Computed values

Formula, Space group, System, Method, Remark, Result, experiment
W3As4, I4/mmm, -, DFT-LDA, -, average volume per atom 16 Å³/atom, -
Se6TaV2, C2/m, -, r²SCAN+rVV10, -, formation energy per atom -0.9 eV/atom, -
elpasolite cesium silver bismuth bromide, -, -, r²SCAN+rVV10, -, energy above the convex hull 0.0 meV per atom; cohesive energy 2.92 eV/atom; crystallographic density Dx 4.97 g/cm³; ΔHf (incl. SOC) -1.265 eV/atom, -
Dy2NiSn6(0 1 0) slab, Cmmm, "2 Sn termination above Ni and, on the other side, Dy termination above Sn", r2SCAN meta-GGA, -, surface energy γ̄ (mean of top and bottom surfaces) 0.90 J/m2; isotropic part of the mean tensile surface stress -0.2 N/m, -
Ba2GdInSe5, Cmc21, at 300 K, r²SCAN+rVV10, -, κL ∥ a (within one 100 nm grain) 2.4 W m-1 K-1; intragranular κ_lat along the b axis (grain size 100 nm) 0.67 W m-1 K-1; intragranular κ_lat along the c axis (grain size 100 nm) 0.89 W m-1 K-1, -
A-type yttrium oxide, P-3m1, "O-site S (S_{O}), at (0, 0, 0) on Wyckoff site 1a, growth optimized to form this defect", r²SCAN with HSE06 band edges, further charges may be stable, formation energy ΔEf with the Fermi level at the center of the bandgap 1.29 eV, -
AsCa4Ge, P4/mmm, -, BEEF-vdW, -, average volume per atom 30 Å³/atom, -
alpha-bismuth telluride, -, -, BLYP, it relaxed far from the starting structure, static εr 75, "static permittivity 290 (single crystal, in the basal plane, 15 K, far-infrared reflectivity)"
"cubic YRh2(100)/cubic Cs2PtCl6(100) junction, lattice match 2", -, -, r²SCAN+rVV10, -, minimum interfacial distance 2.42 Å; interface dipole Δ 0.271 eV, -
GdBiO4, P21/c, -, r²SCAN and HSE06, -, electronic dielectric constant 4.96; ε0 − ε∞ 13.3; refr. index 2.23; optical birefringence 0.104; reflectivity below the band gap 0.145; electronic polarizability αe 11.2 Å³ per formula unit, -
BaBiIn2Sb(1 1 1) slab, P2/m, -, r²SCAN+rVV10, -, surface ionization potential (IP) 4.0 eV, -
Pb2Se6Tl2U, C2/m, -, HSE06 hybrid DFT, -, calculated band gap Eg 1.8 eV, -
CoLa8Pt2, C2/m, -, r2SCAN meta-GGA, -, stiffness coefficient c46 -2.2 GPa, -
HfO2, Pca21, Mg on Hf's site next to Ta on Hf's site, PBE0, some electrons of Mg_Hf–Ta_Hf(-5) may be the host's own; Mg_Hf–Ta_Hf(-5) may not be converged, E(2-/5-) - E_VBM 5.94 eV, -
C14H24Cl12MnN8Nb6, Fm-3m, -, r²SCAN+rVV10, -, bulk modulus 31 GPa, -
BiRuO4, Pc, at 600 K, r2SCAN meta-GGA, -, percentage ratio of third-order to harmonic forces under classical thermal sampling 21; percentage of the inverse lifetime of heat-carrying phonons due to four-phonon collisions 14; percentage contribution of tunneling to thermal conductivity 40, -